First-principles data

[DFT-HSE06] RuIn3 [P42/mnm]: mean atomic volume = 22.3 Å³/atom
[DFT-r2SCAN] Sr2PdTeO6 [C2/m]: mean atomic volume = 13.8 Å³/atom
[DFT-r2SCAN] Ca2Pt3Si [P63/mmc]: mean atomic volume = 17.9 Å³/atom
[PET-OMAD-S (machine-learned potential)] IGZO [R3m]: mean atomic volume = 11.7 Å³/atom
[DFT-r2SCAN] CsRbLiSb [P21/m]: mean atomic volume = 41.4 Å³/atom
[DFT-PBEsol] BaCaMg [I4mm], +2% biaxial strain in the (110) plane: mean atomic volume = 40.9 Å³/atom
[DFT-r2SCAN] BaSrSF2 [P3m1]: mean atomic volume = 22.8 Å³/atom
[r²SCAN+rVV10] Ir3Pt2P2 [P4/nmm]: mean atomic volume = 14.5 Å³/atom
[DFT-r2SCAN] Ta2V3Si [P63/mmc]: mean atomic volume = 14.6 Å³/atom
[DFT-r2SCAN] LaMgZn2Ga2 [P-3m1]: mean atomic volume = 19.9 Å³/atom
[r²SCAN+rVV10] Y4Bi2AsP [P2/m]: mean atomic volume = 27.1 Å³/atom
[HISS] Zr2TiNbGe2 [P-4m2]: mean atomic volume = 18.1 Å³/atom
[DFT-r2SCAN] Ag2Au2Zn [C2/m]: mean atomic volume = 16.8 Å³/atom
[DFT-r2SCAN] Ti3Ge [Pmmn]: mean atomic volume = 16.0 Å³/atom
[DFT-r2SCAN] Ti3WCo2 [P4/mmm]: mean atomic volume = 14.2 Å³/atom
[DFT-HSE06] Sc4TiAsTe2 [P2/m] (remark: not the ground state): mean atomic volume = 23.9 Å³/atom
[DFT-r2SCAN] Ti3Si5Ge [C2], -2.25% uniaxial strain parallel to [100]: mean atomic volume = 14.0 Å³/atom
[r²SCAN+U] CuMoO3F2 [P21/m]: mean atomic volume = 12.7 Å³/atom
[DFT-r2SCAN] La3Ag5 [Fdd2]: mean atomic volume = 25.8 Å³/atom
[r²SCAN+rVV10] NaLaCdBr6 [P-31c]: mean atomic volume = 32.2 Å³/atom
[r²SCAN+rVV10] Li2Pd2Si [Fddd]: mean atomic volume = 13.2 Å³/atom
[DFT-r2SCAN] Sr3Ta2O8 [C2/c]: mean atomic volume = 15.3 Å³/atom
[DFT-r2SCAN] MgRh2Ge2 [P21/m]: mean atomic volume = 16.1 Å³/atom
[r²SCAN+U] Cu5Mn2(PO4)4(OH)2 [P-1]: mean atomic volume = 10.6 Å³/atom; vs expt.: volume = 10.56 Å³/atom (diffraction)